{"compound": "CrN", "space_group": "P63/mmc", "method": "r²SCAN", "elastic shear modulus [GPa]": 199, "E [GPa]": 478, "Poisson's ratio": 0.20, "density [g/cm^3]": 6.20, "bulk modulus B [GPa]": 261, "AU": 0.16, "measured": "CrN (Fm-3m): Young's modulus 400 GPa (298 K), Poisson's ratio 0.22 (film); CrN (NaCl type, Fm-3m): density 6.1 g/cm³ (X-ray density, X-ray powder diffraction); CrN (Pnma): bulk modulus 243 GPa (zero-pressure modulus from compression)"}